First-principles data

orthorhombic CsMgPo3 [No. 63] by r2SCAN+rVV10 -> computed band gap 0.00 eV
cubic BP, (110) biaxial strain, ε_∥ = +1.5%, ε_⊥ = 0 by r2SCAN meta-GGA -> computed band gap 1.37 eV; vs expt.: unstrained BP (F-43m): band gap = 2.1 eV (indirect)
cubic SrIn3 intermetallic [No. 221] by DFT (PBEsol) -> computed band gap 0.00 eV
spinel MgIn2O4 [Fd-3m] by HSE06 hybrid DFT -> computed band gap 3.54 eV
BN [P-6m2] by HSE06 hybrid DFT -> computed band gap 5.70 eV; vs expt.: optical gap = 6.04 eV (deep-UV cryogenic micro-photoluminescence of the exciton)
orthorhombic LaNi4Rh intermetallic [No. 65] by r2SCAN meta-GGA -> computed band gap 0.00 eV
rhombohedral KNa(CN)2 [No. 166] by r2SCAN+rVV10 -> computed band gap 5.66 eV
trigonal KGeSiH [No. 156] by HSE06 hybrid DFT -> computed band gap 1.60 eV
cadmium telluride (CdTe) by PW91 -> computed band gap 0.71 eV; vs expt.: band gap = 1.44 eV (β, 300 K)
rhombohedral thallium indium chromium iodide (Tl2InCrI6) [No. 148] by HSE06 hybrid DFT -> computed band gap 1.09 eV
hexagonal Cu5ZnAl3 intermetallic [No. 189] by DFT (PBE) -> computed band gap 0.00 eV
trigonal cesium gold telluride (CsAu3Te2) [No. 164] by HSE06@PBE -> computed band gap 2.66 eV